RaV2O5 in Pmmn | HSE | computed least direct gap: 3.49 eV | computed band gap with spin-orbit coupling: 3.36 eV
Sr2CaOsO6 in P21/c | HSE | computed least direct gap: 1.35 eV
Tl2RhF6 in P-3m1 | HSE | computed least direct gap: 1.84 eV
Fr2KErCl6 in Fm-3m | HSE (remark: 4f levels left out) | computed least direct gap: 6.42 eV | computed band gap with spin-orbit coupling: 6.39 eV | computed least direct gap with spin-orbit coupling: 6.39 eV
Sb3O4F in P2/c | HSE | computed least direct gap: 3.75 eV
Zr2At3Br3 in P-62m | r²SCAN+rVV10 | computed least direct gap: 0.49 eV | computed band gap with spin-orbit coupling: 0.20 eV | computed least direct gap with spin-orbit coupling: 0.45 eV
BaSnH2Cl8 in P-1 | HSE | computed least direct gap: 4.09 eV | computed band gap with spin-orbit coupling: 3.97 eV | computed least direct gap with spin-orbit coupling: 4.09 eV
Li4TlF7 in F-43m | HSE | computed least direct gap: 5.81 eV | computed band gap with spin-orbit coupling: 5.79 eV | computed least direct gap with spin-orbit coupling: 5.79 eV
RbNa3Cu2P2 in Pm | r²SCAN | computed least direct gap: 0.97 eV
CaAs2O6 in P-31m | HSE | computed least direct gap: 6.01 eV
LiNbIrGa in F-43m | HSE | computed least direct gap: 1.73 eV | computed band gap with spin-orbit coupling: 1.02 eV
zinc-blende BN | GW (G0W0@r²SCAN) | computed least direct gap: 11.57 eV | quasiparticle weight at valence top: 0.84 | quasiparticle weight at conduction bottom: 0.86 [experiment: BN (hexagonal (h-BN), P63/mmc): smallest direct gap = 6.4 eV (film, 300 K, photocurrent spectroscopy)]